Simulation summary

## AuZn2 (Immm)
optB88-vdW results
remark: doubtful: it relaxed to a cell whose proportions differ from the given one's by over 8%
volume: 15.2 Å³/atom

## Ag₃Cu₃P₂S₈ (P1, triclinic)
r2SCAN results
calculated band gap: 1.46 eV
experiment: Ag1.5Cu1.5PS4 (alloy, Pmn21): band gap = 2.37 eV (diffuse reflectance)

## rutile hafnium dioxide (P4₂/mnm, tetragonal), hafnium vacancy, optimal growth conditions for forming the defect
r2SCAN with HSE06 band edges results
remark: further charges may be stable
formation energy with Fermi level in mid gap: 1.95 eV

## wolframite-type indium vanadate (P2/c, monoclinic), indium-site sodium, substituted fraction x = 1/4
r2SCAN results
remark: doubtful
net spin moment of the cell: 2 μB
largest spin moment on one atom: 0.680 μB